formula; space group; case; functional; computed energy band gap [eV]; experiment
tetragonal SrMgAsBr; P4/nmm; in the unit cell of BaMgAsBr; DFT-LDA; 0.9; -
CoTe2; P63mc; -; HSE06 hybrid DFT; 0.0; CoTe2 (Pnnm): band gap 0 eV (a metal, no gap)
triclinic TlAlAs2S5; P1; -; HSE06 hybrid DFT; 2.5; -
tetragonal Hf2ZrGeO8; I-42m; -; r2SCAN meta-GGA; 4.8; -
Rb2In2(Te4O10)(TeO3)2; P-1; on the r2SCAN structure; G0W0 from r2SCAN; 5.2; -
BaZrPt; P4/nmm; -; HISS+SOC; 0.0; -
tetragonal V3Cr2Ru; P4/mmm; (101) slab, film thickness 8.3 Å; HSEsol; 0.0; -
monoclinic Rb3Ba2NpTe6; C2/m; -; HSE06 hybrid DFT; 0.6; -
rhombohedral CaCu2Ga; R-3m; -; r2SCAN meta-GGA; 0.0; -
monoclinic CaOCl; C2/m; 2D sheet, 3-layer stack; rVV10; 2.6; -
trigonal Ra2CaTe3; P-3m1; -; HSE06 hybrid DFT; 2.3; -
tetragonal CdSiP2; I-42d; with r2SCAN cell and atomic positions; PBE0; 2.7; band gap 2.2 eV (chalcopyrite, 298 K)
monoclinic Y2FeC2; C2/m; -; HSE06 hybrid DFT; 0.0; -
orthorhombic CaCrSi2O6; Pbca; -; HSE06 hybrid DFT; 4.0; -
cubic BeO; Pm-3n; at 15 GPa; DFT-LDA; 5.7; BeO (P63mc) at ambient pressure: band gap 10.6 eV
monoclinic RbAsF4; C2; -; HSE06 hybrid DFT; 6.2; -